Mg2SiO4 (Pnma): theory against experiment

Grüneisen parameter at 300 K: calculated: a learned potential, quasi-harmonic to first order, on a structure that the potential relaxed and DFT didn't 1.267 | experiment: 1.154 (298 K); 1.2 (forsterite, 300 K, approximate, principal values along a, b and c); 1.18 (thermodynamic gamma); 1.29 (300 K)
Thermal expansion at 300 K: calculated: a learned potential, quasi-harmonic to first order, on a structure that the potential relaxed and DFT didn't 8.9 10⁻⁶/K | experiment: 10.9 10⁻⁶/K (300 to 1000 K); 10.6 10⁻⁶/K (forsterite, ceramic, 293 to 1273 K); 11 10⁻⁶/K (olivine, 293 to 1773 K)
Lattice thermal conductivity at 300 K: calculated: Boltzmann equation in PET-MAD, on a structure that the potential relaxed and DFT didn't, by the Boltzmann equation in a learned potential 9.91 W/(m K) | experiment: 3.46 W/(m K) (thermal conductivity, forsterite, ceramic); 5.15 W/(m K) (thermal conductivity, forsterite, 295 K); 5.1 W/(m K) (thermal conductivity, forsterite, average value)
Heat capacity at 300 K: calculated: a learned potential, quasi-harmonic to first order, at constant pressure, without any electrons' part, on a structure that the potential relaxed and DFT didn't 117.6 J/(K mol Mg2SiO4) | experiment: 118 J/(mol K) (heat capacity, 300 K); 118.5 J/(mol K) (heat capacity, 298.15 K, evaluated table of thermochemical data); 118 J/(mol K) (heat capacity, forsterite, 298 K)